DFT results

cubic BiPtSe in P213 was studied in r2SCAN+rVV10, where its volume per atom equals 22.6 Å^3/atom.

Within DFT-r2SCAN, triclinic CuGaMoO5 in P-1 is found to have a volume per atom of 11.7 Å^3/atom.

Within r2SCAN+U+rVV10, cubic Cs2KCrCl6 in Fm-3m is found to have an electron DOS mass m_de of 10 m₀, an effective conduction band density of states (300 K) of 7.9e+20 cm^-3, an energy separation to the next conduction band of the same spin of 0.00 eV, a hole effective mass m_p* of 11 m₀, a density-of-states mass m_d* for holes of 21 m₀ and an effective density of states at the valence band edge at 300 K of 2.5e+21 cm^-3.

tetragonal BaSrHgSn in P4/nmm was studied in DFT-r2SCAN, where its volume per atom equals 34.9 Å^3/atom.

tetragonal YHfIn6 in P4/mmm was studied in DFT-r2SCAN, where its average volume of yttrium atoms by Bader partitioning equals 17.0 Å3, its average volume of hafnium atoms by Bader partitioning equals 18.6 Å3 and its average volume of indium atoms by Bader partitioning equals 25.2 Å3.

Within r2SCAN+rVV10, Tl2NpPu2S6 in C2/m is found to have a saturation magnetic polarisation J_s of 0.48 T.

Within GFN1-xTB (tight binding), NbS3-I in P-1 (+3% shear strain between [100] and [010]) is found to have a computed electronic band gap of 0.39 eV. In the lab, unstrained NbS3 (P-1) shows a band gap of 1.0 eV (photoconduction edge).

monoclinic BaCrSeO6 in C2 was studied in r2SCAN shifted to the HSE06 gap, where its optical absorption edge at 1 μm⁻¹ (direct transitions only) equals 2.89 eV, its computed absorption onset relative to the band gap equals 0.00 eV, its optical absorption edge at 10 μm⁻¹ (direct transitions only) equals 4.33 eV, its coefficient of direct absorption for 589 nm light equals 0.00 per μm and its ideal PCE at 0.5 μm absorber thickness (direct transitions only) equals 4.2 %.

Within DFT-r2SCAN, tetragonal Mn6FeCo in P4/mmm is found to have a shear modulus G of 78 GPa and an E of 191 GPa.

Within DFT-r2SCAN, triclinic ZnIn2TeS3 in P1 is found to have a powder SHG coefficient of 29.1 pm/V, a maximum SHG coefficient d for parallel pump and harmonic polarizations of 52.3 pm/V and a Miller's delta of 0.183 pm/V.

Ca2ZnWO6 in C2/m was studied in DFT-r2SCAN, where its cohesive energy with SOC equals 5.71 eV atom⁻¹.

monoclinic Ga2VMoO6 in C2/c was studied in r2SCAN+U, where its bulk modulus divided by modulus of rigidity equals 3.02, its longitudinal acoustic velocity equals 6.52 km s⁻¹, its speed of sound (transverse waves) equals 3.12 km s⁻¹, its average speed of sound equals 3.51 km s⁻¹, its Debye temperature equals 453 K and its theoretical minimum κ_L equals 1.3 W/m-K.

cotunnite-type CaF2 was studied in DFT-r2SCAN, where its stiffness matrix element C44 equals 16.2 GPa, its stiffness matrix element C55 equals 39.4 GPa and its stiffness matrix element C66 equals 49.5 GPa.

Within r2SCAN+rVV10, tetragonal BaCa2SbP in P4mm is found to have a root-mean-square displacement of Ba along one axis at 0 K of 0.048 Å, a root-mean-square displacement of Ca along one axis at 0 K of 0.056 Å, a root-mean-square displacement of Sb along one axis at 0 K of 0.045 Å and a root-mean-square displacement of P along one axis at 0 K of 0.054 Å.

Within DFT-HSE06, monoclinic Ag2TaV2Se6 in C2/m is found to have a computed electronic band gap of 0.78 eV.

Within r2SCAN+rVV10, cubic BaZrO3(100) on a tetragonal LaSF(001) substrate is found to have a W_sep of 1.11 J/m2, a shortest interfacial contact distance of 2.65 Å and a dipole potential step across the interface of -1.50 eV.